DFT results

When a random solid solution of (Ba0.75Sr0.25)2ZnWO6 (Fm-3m, cubic) is calculated with r2SCAN, the V/N is 13.2 Å3/atom.

We ran r2SCAN on Sr2AuSn (P4/mmm, tetragonal) and found that its V/N is 30.1 Å3/atom.

We ran r2SCAN+rVV10 on ErH2Cl (P-3m1, trigonal) (no spin) and found that its V/N is 13.8 Å3/atom.

We ran HSE06 on beta-diniobium nitride and found that its V/N is 13.2 Å3/atom.

When AcBr2F (R3m, rhombohedral) is calculated with r2SCAN+rVV10, the V/N is 28.8 Å3/atom.

We ran r2SCAN on Sc12Co6Cu (Im-3, cubic) and found that its V/N is 18.6 Å3/atom.

We ran MACE-MPA-0 (machine-learned potential) on YRu3AlSn (P6_3/mmc, hexagonal) (+2.4% biaxial strain in the (0001) plane) and found that its V/N is 18.6 Å3/atom.

When ordered Mg0.375Cd0.125Hg0.5Se (C2, monoclinic) is calculated with PBEsol, the V/N is 24.8 Å3/atom.

When barium hexafluorozirconate (BaZrF6) (Cmme, orthorhombic) (+3% biaxial strain in the (001) plane) is calculated with HSE06, the V/N is 15.5 Å3/atom. In experiments on unstrained BaZrF6 (Cmme), the volume is 15.02 Å³/atom (293 K, diffraction).

We ran r2SCAN on GdZnSbO (P4/nmm) and found that its V/N is 19.9 Å3/atom.

We ran PBEsol on Ba2Zn2OSe2F2 (I4/mmm, tetragonal) and found that its V/N is 18.7 Å3/atom.

We ran rigid-ion Morse (force field) on Sr6ZrO8 (Fm-3m, cubic) (at 4 GPa) and found that its V/N is 16.9 Å3/atom.

When Ba4NTe2 (I4/mmm, tetragonal) is calculated with r2SCAN+rVV10, the V/N is 36.4 Å3/atom.

We ran SevenNet-0 (machine-learned potential) on YSn2 (P6/mmm, hexagonal) (remark: doubtful: it relaxed to a cell whose proportions differ from the given one's by over 8%) and found that its V/N is 26.1 Å3/atom.

We ran PBEsol on URuGa5 (P4/mmm, tetragonal) (+0.8% uniaxial strain along [001]) and found that its V/N is 17.6 Å3/atom.

When In2CrO3 (C2/m, monoclinic) is calculated with r2SCAN+U, the V/N is 19.5 Å3/atom.